Calculated properties

DFT (PBEsol) gives ZnO (F-43m) ([001], [110] shear strain component = +1.12%) a lowest optical phonon frequency at Γ (imaginary shown as negative) of 384.5 cm⁻¹, an average κL at 300 K of 53.68 W/mK and a mean κ_lat of the monoisotopic crystal at T = 300 K of 60.17 W/mK. Experiment gives unstrained ZnO (P63mc) a thermal conductivity of 54 W/(m K) (300 K, handbook value). r2SCAN meta-GGA predicts that A15 V3Ir (Pm-3n) (+1.2% biaxial strain in the (111) plane) has a lowest optical phonon frequency at Γ (imaginary shown as negative) of 135.5 cm⁻¹. PET-OMat-S (machine-learned potential) predicts that Sc2IrNi3 (R-3m) has a lowest optical phonon frequency at Γ (imaginary shown as negative) of 86.50 cm⁻¹. DFT (PBEsol) predicts that NaInS2 (R3m) has a lowest optical phonon frequency at Γ (imaginary shown as negative) of 107.7 cm⁻¹, a mean electronic dielectric constant ε∞ of 5.974, an average κL at 300 K of 2.872 W/mK, an in-plane (⊥ c) lattice thermal conductivity at 300 K of 3.433 W/mK, a c-axis lattice thermal conductivity at 300 K of 1.750 W/mK and a mean κ_lat of the monoisotopic crystal at T = 300 K of 2.874 W/mK. SevenNet-l3i5 (machine-learned potential) predicts that AuBSe2 (I-42d) has a lowest optical phonon frequency at Γ (imaginary shown as negative) of -27.68 cm⁻¹. DFT-LDA predicts that CdZn3Se4 (P-4m2) has a lowest optical phonon frequency at Γ (imaginary shown as negative) of 43.19 cm⁻¹. MACE-MPA-0 (machine-learned potential) gives Zr4SnC2Se (P-6m2) a lowest optical phonon frequency at Γ (imaginary shown as negative) of 70.12 cm⁻¹. DFT (PBEsol) predicts that TiNb2Al9 (Fmmm) (at 7.5 GPa) has a lowest optical phonon frequency at Γ (imaginary shown as negative) of 133.6 cm⁻¹. r2SCAN meta-GGA predicts that Ba2Rh2Zn (R-3m) (under biaxial strain of -2.4% in the (0001) plane) has a lowest optical phonon frequency at Γ (imaginary shown as negative) of 20.28 cm⁻¹. Stillinger-Weber (force field) gives Cd4Hg2S4TeSe (P1) (under biaxial strain of +4.5% in the (001) plane) a lowest optical phonon frequency at Γ (imaginary shown as negative) of 61.60 cm⁻¹. PET-OMAD-S+D3(BJ) (machine-learned potential) predicts that C8H12N4 (P-1) (at 0.5 GPa) has a lowest optical phonon frequency at Γ (imaginary shown as negative) of 69.66 cm⁻¹. DFT (PBEsol) gives CsTaO3 (Pm-3m) a lowest optical phonon frequency at Γ (imaginary shown as negative) of -215.7 cm⁻¹. DFT (PBEsol) gives Zr2MgAl (Pmmm) a lowest optical phonon frequency at Γ (imaginary shown as negative) of 112.2 cm⁻¹, an electron-phonon coupling strength λ of 0.448 and an electron mean free path at 300 K of 4.471 nm. PET-OMat-S (machine-learned potential) gives Cs2LiNF6 (Fm-3m) (at 3 GPa) a lowest optical phonon frequency at Γ (imaginary shown as negative) of -330.7 cm⁻¹. PET-MAD-S 1.6 (machine-learned potential) predicts that MgYCuGa (F-43m) has a lowest optical phonon frequency at Γ (imaginary shown as negative) of 81.21 cm⁻¹. r2SCAN meta-GGA predicts that Ga3AlPAs3 (Pmm2) has a lowest optical phonon frequency at Γ (imaginary shown as negative) of 73.06 cm⁻¹, a mean electronic dielectric constant ε∞ of 10.12 and a long-wavelength refractive index n∞ averaged over polarisation directions of 3.181.